1. Ca<sub>3</sub>Ga<sub>4</sub>Si<sub>2</sub> (C2/m): DFT-r2SCAN hull distance 108 meV per atom, cohesive energy 3.45 eV/atom, density of states at the Fermi level 0.34 per eV per atom, bare electronic specific heat coefficient γ 7.20 mJ/(mol K²), D<sub>calc</sub> 3.92 g/cm3
2. SrMg<sub>3</sub>Zn<sub>2</sub> (C2/m): DFT-r2SCAN hull distance 19 meV per atom, cohesive energy 1.78 eV/atom, density of states at the Fermi level 0.54 per eV per atom, bare electronic specific heat coefficient γ 7.68 mJ/(mol K²), D<sub>calc</sub> 3.34 g/cm3
3. Pt<sub>2</sub>AgAu (C2/m): DFT-r2SCAN hull distance 28 meV per atom, cohesive energy 4.43 eV/atom, density of states at the Fermi level 0.44 per eV per atom, bare electronic specific heat coefficient γ 4.12 mJ/(mol K²), D<sub>calc</sub> 17.66 g/cm3, SOC-corrected formation energy -0.012 eV/atom
4. LaIr (P63/mmc): DFT-r2SCAN hull distance 0.0 meV per atom, cohesive energy 6.33 eV/atom, density of states at the Fermi level 0.35 per eV per atom, bare electronic specific heat coefficient γ 1.68 mJ/(mol K²), D<sub>calc</sub> 10.96 g/cm3, SOC-corrected formation energy -0.756 eV/atom
5. AgAu<sub>5</sub>Se<sub>3</sub> (Imma): PET-MAD, harmonic, on a structure that the potential relaxed and DFT didn't upper-to-lower edge frequency ratio of the lowest phonon band gap (machine-learning potential, 1 if no gap) 1, zero-point vibrational energy (ZPVE) from a machine-learning interatomic potential 20.8 meV per atom, harmonic lattice entropy at 298 K from ML force field phonons 402.3 J/(mol K)
6. Ba<sub>2</sub>Rh<sub>5</sub>Ge<sub>4</sub> (Fmmm): DFT-r2SCAN hull distance 44 meV per atom, cohesive energy 4.97 eV/atom, density of states at the Fermi level 0.52 per eV per atom, bare electronic specific heat coefficient γ 13.4 mJ/(mol K²), D<sub>calc</sub> 8.20 g/cm3
7. Hf3CuCo2 (P-3m1): PBEsol+DMFT γ<sub>el</sub> 19.950 mJ/(mol K²)
8. Ca<sub>5</sub>Pd<sub>2</sub>Sb (I4/mcm): DFT-r2SCAN hull distance 24 meV per atom, cohesive energy 3.41 eV/atom, density of states at the Fermi level 0.46 per eV per atom, bare electronic specific heat coefficient γ 8.72 mJ/(mol K²), D<sub>calc</sub> 3.98 g/cm3, SOC-corrected formation energy -0.766 eV/atom
9. Sc2O2S (P-3m1): DFT-PBEsol entropy (298.15 K) 91.90 J/(mol K) [observed: Sc2O2S (hexagonal, P63/mmc): standard entropy = 90.8 J/(mol K) (298 K)]
10. TiNiAl3 (Cmcm): PBEsol+DMFT γ<sub>el</sub> 10.050 mJ/(mol K²)
11. hafnium tin carbide MAX phase (Hf2SnC) (P6<sub>3</sub>/mmc): PBEsol, quasi-harmonic to first order, at constant pressure, with the electrons' part, if any PBEsol specific heat at constant pressure at room temperature 87.6 J/(mol K)
12. La4PdCu3 (Pmm2): DFT-r2SCAN hull distance 16 meV per atom, cohesive energy 4.26 eV/atom, density of states at the Fermi level 0.83 per eV per atom, bare electronic specific heat coefficient γ 15.76 mJ/(mol K²), D<sub>calc</sub> 7.00 g/cm3
13. Ag<sub>2</sub>AuAl (P4/nmm): DFT-r2SCAN hull distance 44 meV per atom, cohesive energy 3.36 eV/atom, density of states at the Fermi level 0.25 per eV per atom, bare electronic specific heat coefficient γ 2.40 mJ/(mol K²), D<sub>calc</sub> 10.93 g/cm3, SOC-corrected formation energy -0.178 eV/atom
14. zircon-type lanthanum orthovanadate (LaVO4): DFT-PBEsol α<sub>V</sub>/3 (300 K) 3.347 ppm/K, Grüneisen parameter at room temperature 0.534, isobaric heat capacity at room temperature 114.00 J/(mol K), entropy (298.15 K) 127.50 J/(mol K) [observed: LaVO4 (P21/c): linear thermal expansion coefficient = 9.74 10⁻⁶/K (303 to 1173 K, high-temperature powder XRD)]
15. La<sub>6</sub>Sn<sub>2</sub>GeTe<sub>3</sub> (C2/m): r2SCAN+rVV10 hull distance 28 meV per atom, cohesive energy 5.09 eV/atom, density of states at the Fermi level 0.15 per eV per atom, bare electronic specific heat coefficient γ 4.2 mJ/(mol K²), D<sub>calc</sub> 6.18 g/cm3, SOC-corrected formation energy -1.440 eV/atom
16. quadruple perovskite SmCu3Mn4O12 (Im-3): r2SCAN+U hull distance 2 meV per atom, density of states at the Fermi level 0.17 per eV per atom, bare electronic specific heat coefficient γ 8.0 mJ/(mol K²), D<sub>calc</sub> 6.49 g/cm3, net moment of the non-4f electrons 10.00 μB per formula unit